Simulation summary

[DFT (r2SCAN)] Sc2SbO2 in I4/mmm: B_0 = 92 GPa
[revTPSS] rhenium tetraboride in P6₃/mmc: B_0 = 328 GPa
[PBE0] Cs2CdCl2Br2 in I4/mmm: B_0 = 16 GPa
[DFT (r2SCAN)] IrSnO₄ in Cmmm: B_0 = 237 GPa
[r2SCAN+rVV10] GaY₄Te₂S in P2/m: B_0 = 69 GPa
[PET-OMat-S (machine-learned potential)] VZrHf₂N₄ in Pmmm: B_0 = 246 GPa
[DFT (r2SCAN)] Ge₇Si₉ in Pm: B_0 = 86 GPa
[DFT (r2SCAN)] Sr₅Ge₂Sb in I4/mcm: B_0 = 35 GPa
[DFT (r2SCAN)] Sc₂SbS in R-3m: B_0 = 84 GPa
[DFT (r2SCAN)] Ba2SrMoO6 in C2/m: B_0 = 112 GPa
[DFT (r2SCAN)] In₃AgRbCsTe₆ in C2/c: B_0 = 20 GPa
[DFT (PBEsol)] Mo₃NbTi₂ in R-3m: B_0 = 192 GPa
[DFT (r2SCAN)] LaPd3Pt2 in P6/mmm: B_0 = 158 GPa
[DFT (r2SCAN)] MoTa₃₅N₁₈ in Cm: B_0 = 301 GPa
[DFT (r2SCAN)] bismuth niobate in P2/c: B_0 = 132 GPa
[PET-OMat-S (machine-learned potential)] Ta12SnRh3 in Fm-3: B_0 = 203 GPa
[r2SCAN+rVV10] Y4P2Se in R-3m: B_0 = 72 GPa
[DFT (r2SCAN)] HfZrO4 in I41md: B_0 = 195 GPa
[DFT (r2SCAN)] La2Ni2Zn in Immm: B_0 = 75 GPa
[DFT (r2SCAN)] Co₁₅La₂Li₂ in R-3m: B_0 = 124 GPa
[DFT (r2SCAN)] Na₅AlP₂O₈F₂ in P-3: B_0 = 75 GPa
[r2SCAN+U] double perovskite IrCoLa₂O₆: B_0 = 170 GPa
[EAM (force field)] Al₄Ag₅ in I4/mmm: B_0 = 104 GPa
[DFT (r2SCAN)] ScSr₂F₇ in P2₁/c: B_0 = 77 GPa
[DFT (r2SCAN)] PtRhMo in Imm2: B_0 = 292 GPa
[r2SCAN+U] MnRbF₄ in P2₁/c: B_0 = 42 GPa [observed: bulk modulus = 49 GPa (powder, 295 K, energy-dispersive X-ray diffraction under pressure)]
[r2SCAN+rVV10] Er7IrI12 in R-3: B_0 = 23 GPa
[DFT (r2SCAN)] HfZr3Bi2P2 in P3m1: B_0 = 114 GPa
[DFT (r2SCAN)] Cu₆Sr₂P₅ in I4/mmm: B_0 = 99 GPa
[DFT (r2SCAN)] W₂InCuO₈ in C2/c: B_0 = 137 GPa
[DFT (PBEsol)] Al₃Pt₂Y in P6/mmm: B_0 = 141 GPa
[BEEF-vdW, Reuss's bound, as under hydrostatic pressure] YAB (YAB) in R32: B_0 = 176 GPa